- CaO2 [No. 2], spin polarization neglected: r2SCAN calculated E_gap 3.64 eV
- ordered Ga0.25Al0.75N [No. 6], biaxially strained by +2% in the (010) plane: GW (G0W0@PBE) calculated E_gap 4.76 eV; vs measured: Ga0.25Al0.75N (alloy, wurtzite, P63mc): band gap = 5.25 eV (film, 300 K, deep-UV photoluminescence)
- chalcopyrite ZnSnSb2: HSE06 calculated E_gap 0.49 eV; vs measured: band gap = 0.4 eV
- ScBeGe [No. 194]: r2SCAN calculated E_gap 0.00 eV